Simulation summary

## amorphous Co81Mo9B10 (at.%)
DFT-r2SCAN results
remark: a learned potential made the glass
volumetric mass density: 8.84 g/cc

## Li4Ca2MgSi2N6 in C2/m, monoclinic, absolute temperature 600 K
DFT-r2SCAN results
wavenumber below which modes carry 50% of the heat in a polycrystal with 100 nm grains: 139 1/cm
wavenumber below which modes carry 90% of the heat in a polycrystal with 100 nm grains: 367 1/cm

## SrFeF6 in R-3m, rhombohedral
r2SCAN+U results
Re εr at 633 nm wavelength: 2.8
imaginary relative permittivity (2nk) at 633 nm: 1.0

## Sc4Cu3Ag in P4/mmm, tetragonal, (100) face, 3 Cu (out of Cu3Ag) termination above 4 Sc
DFT-r2SCAN results
vacuum work function: 4.1 eV

## La2RuGa2 in C2/m, monoclinic
DFT-r2SCAN results
La 5d orbital occupancy per atom: 2.2
centre of gravity of the occupied La 5d states with respect to the Fermi energy: -1.93 eV
La 4f orbital occupancy per atom: 0.2
centre of gravity of the occupied La 4f states with respect to the Fermi energy: -1.34 eV
Ru 4d orbital occupancy per atom: 7.4
centre of gravity of the occupied Ru 4d states with respect to the Fermi energy: -1.93 eV

## Pnma LaYO3(110) on P63/mmc MgMoN2(10-10)
r2SCAN+rVV10 with HSE06 band edges results
valence band offset Ev(LaYO3) − Ev(MgMoN2): -3.87 eV
conduction band offset Ec(LaYO3) − Ec(MgMoN2): 1.21 eV

## K2LiIrH6 in P-3m1, trigonal
DFT-r2SCAN results
minimum optical phonon frequency ω_min at the Γ point (imaginary modes negative): 80.82 1/cm

## perovskite lanthanum indate
r2SCAN shifted to the HSE06 gap results
energy at which direct absorption first reaches 1 per micrometre: 4.74 eV
computed absorption onset relative to the band gap: 0.43 eV
energy at which direct absorption first reaches 10 per micrometre: 5.21 eV
direct optical absorption coefficient α at λ = 589 nm: 0.00 per μm
maximum theoretical PV efficiency for a 0.5-micrometer-thick absorber (direct absorption only): 0.0 %

## Sr2RhPdZn in Imm2, orthorhombic
DFT-r2SCAN results
Pd-site Vzz: -13.8 ×10²¹ V/m²
η of the EFG at Pd: 0.72
magnitude of the Pd quadrupole coupling constant: 220 MHz
position of the highest-frequency peak in the palladium NQR spectrum: 60.9 MHz
Zn-site Vzz: 7.57 ×10²¹ V/m²
η of the EFG at Zn: 0.85

## YPt5Sb in P4/mmm, tetragonal
DFT-r2SCAN results
ε2^inter(0.5 eV): 34
ε2^inter(0.75 eV): 27
ε2^inter(1 eV): 23
ε2^inter(1.25 eV): 31
ε2^inter(1.5 eV): 47
ε2^inter(2 eV): 39

## Y9Sb7O24 in R3, rhombohedral
DFT-r2SCAN results
crystal density: 5.34 g/cc
energy above the convex hull of competing phases: 145 meV/atom
cohesive energy (E_coh): 5.80 eV per atom

## Ag2Au3Sb in Cmmm, orthorhombic
DFT-r2SCAN results
intensity reflection coefficient at 450 nm: 63 %
intensity reflection coefficient at 550 nm: 68 %
intensity reflection coefficient at 633 nm: 71 %
intensity reflection coefficient at 650 nm: 71 %

## LiLu2NbO6 in R3
HSE06+BSE results
remark: doubtful
lowest direct exciton binding energy: 1.128 eV
energy of the lowest optically active exciton: 4.654 eV
RI at 589 nm (incl. excitons): 2.130

## Ba2LuBiO6 in R-3, rhombohedral, n-type conduction
r2SCAN+SOC results
peak relaxation-time-normalized power factor at room temperature with S at least 100 μV K⁻¹ in absolute value: 2.5 ×10¹⁰ W/(m K² s)
peak relaxation-time-normalized power factor at 600 K with S at least 100 μV K⁻¹ in absolute value: 22 ×10¹⁰ W/(m K² s)

## Ba4PdO6 in R-3c, rhombohedral
DFT-r2SCAN results
F_vib including zero-point energy at 50 K: 45 meV/atom
F_vib including zero-point energy at 100 K: 42 meV/atom
F_vib including zero-point energy at 200 K: 27 meV/atom
F_vib including zero-point energy at 298 K: 2 meV/atom
F_vib including zero-point energy at 600 K: -112 meV/atom
F_vib including zero-point energy at 1000 K: -322 meV/atom

## wurtzite MgS in P63mc
DFT-r2SCAN results
shear modulus G: 21.0 GPa
Young's modulus of elasticity: 56.3 GPa
Poisson's coefficient ν: 0.34
crystal density: 2.06 g/cc
bulk modulus: 59.7 GPa
AU: 0.02
experiment: MgS (Fm-3m): bulk modulus = 78.9 GPa (powder, high-pressure equation of state); MgS (cubic, Fm-3m): density = 2.68 g/cm³ (theoretical density)

## Ca5LaPt6 in Cmmm, orthorhombic
DFT-r2SCAN results
Re εr at 633 nm wavelength: -12
imaginary relative permittivity (2nk) at 633 nm: 19

## Zr2BBi in P6_3/mmc, hexagonal
DFT-r2SCAN results
formation enthalpy: -0.6 eV per atom

## Ca3MnO4 in Pmmm
r2SCAN+U results
avg. spin mag. moment per Mn (own + induced): 5 Bohr magnetons

## InW3Te3 in P6_3/m, hexagonal
r2SCAN+rVV10 results
Re εr at 633 nm wavelength: 21
imaginary relative permittivity (2nk) at 633 nm: 15

## I-42d ZnGeAs2(100) on I41/amd TiO2(112)
r2SCAN+rVV10 results
ideal work of separation: 0.53 J m⁻²
shortest nearest-neighbour distance across the interface: 2.01 angstrom
interface dipole potential: -0.77 eV

## MgSn3C4N8 in R-3m
BEEF-vdW results
second-order elastic constant C13: 49.26 GPa
second-order elastic constant C33: 170.1 GPa
second-order elastic constant C44: 18.26 GPa
νH: 0.331
longitudinal sound velocity vl (polycrystalline): 5.099 km s⁻¹
transverse wave speed cT in a polycrystalline solid: 2.562 km s⁻¹

## AgPt(SO4)2 in C2/m, monoclinic
DFT-r2SCAN results
O 2p orbital occupancy per atom: 4.8
barycentre of the filled part of the O 2p band referenced to the valence band edge Ev: -4.46 eV

## Ag2In2SnS6 in C2/m, monoclinic
r2SCAN shifted to the HSE06 gap results
zero-frequency electronic refractive index: 2.77
ε_inf: 7.65
refractive index at a wavelength of 589 nm: 3.15
long-wavelength Δn: 0.082
birefringence (λ = 589 nm): 0.258
energy at which direct absorption first reaches 1 per micrometre: 1.88 eV